Computed values

Task: estimate the DFT (r2SCAN) result for PbUO$_2$F$_6$ (R-3, No. 148).
Answer: mass per unit volume 6.86 g/cm³, energy relative to the most stable decomposition products 121 meV per atom and cohesive energy (E$_{coh}$) 4.67 eV/atom

Task: estimate the DFT (r2SCAN) result for Bi4Ni3Se3 (R-3m).
Answer: mass per unit volume 8.78 g/cm³, energy relative to the most stable decomposition products 152 meV per atom, cohesive energy (E$_{coh}$) 3.15 eV/atom and D(E$_F$) 0.31 per eV per atom

Task: estimate the DFT (r2SCAN) result for NaLi3(SO4)2 (P-3).
Answer: mass per unit volume 2.68 g/cm³, energy relative to the most stable decomposition products 30 meV per atom and cohesive energy (E$_{coh}$) 4.46 eV/atom

In the lab, BN (F-43m) shows a density of 3.48 g/cm³ (cubic, theoretical full density) and a = 3.617 Å (X-ray diffraction).
Q: What does rev-vdW-DF2 give for cubic boron nitride?
A: The mass per unit volume is 3.474 g/cm³, the mean distance to the closest neighbouring atom is 1.568 Å, the a is 3.620 Å and the shortest B–X distance (X any atom) is 1.568 Å.

Q: What does DFT (r2SCAN) give for LuZrTcBe (P4mm)?
A: The mass per unit volume is 8.68 g/cm³, the energy relative to the most stable decomposition products is 104 meV per atom, the cohesive energy (E$_{coh}$) is 5.20 eV/atom and the D(E$_F$) is 0.68 per eV per atom.

Task: estimate the DFT (PBE) result for Sr$_3$MoO$_6$ (P2$_1$/c, No. 14).
Answer: mass per unit volume 5.03 g/cm³, energy relative to the most stable decomposition products 9 meV per atom and cohesive energy (E$_{coh}$) 5.61 eV/atom

Task: estimate the DFT (r2SCAN) result for W$_2$Re$_2$Al$_{11}$ (P-1, No. 2).
Answer: mass per unit volume 7.46 g/cm³, cohesive energy (E$_{coh}$) 4.92 eV/atom and D(E$_F$) 0.343 per eV per atom

Task: estimate the DFT (r2SCAN) result for Li3MnIrO5 (C2/m).
Answer: mass per unit volume 6.50 g/cm³, energy relative to the most stable decomposition products 84 meV per atom and cohesive energy (E$_{coh}$) 4.74 eV/atom

Task: estimate the r2SCAN+rVV10 result for NaLiPb$_2$F$_6$ (P3, No. 143).
Answer: mass per unit volume 6.55 g/cm³, energy relative to the most stable decomposition products 80 meV per atom and cohesive energy (E$_{coh}$) 4.14 eV/atom

Q: What does DFT (r2SCAN) give for Mn$_4$PN$_5$ (C2, No. 5)?
A: The mass per unit volume is 4.92 g/cm³, the cohesive energy (E$_{coh}$) is 4.63 eV/atom and the D(E$_F$) is 0.20 per eV per atom.

Task: estimate the DFT (PBE) result for Sc$_3$SnO (Pm-3m, No. 221).
Answer: mass per unit volume 5.07 g/cm³, cohesive energy (E$_{coh}$) 5.24 eV/atom and D(E$_F$) 1.09 per eV per atom

Task: estimate the DFT (r2SCAN) result for Rb$_2$Na$_3$(CN$_2$)$_2$(N$_3$) (Fmmm, No. 69).
Answer: mass per unit volume 2.87 g/cm³ and cohesive energy (E$_{coh}$) 4.26 eV/atom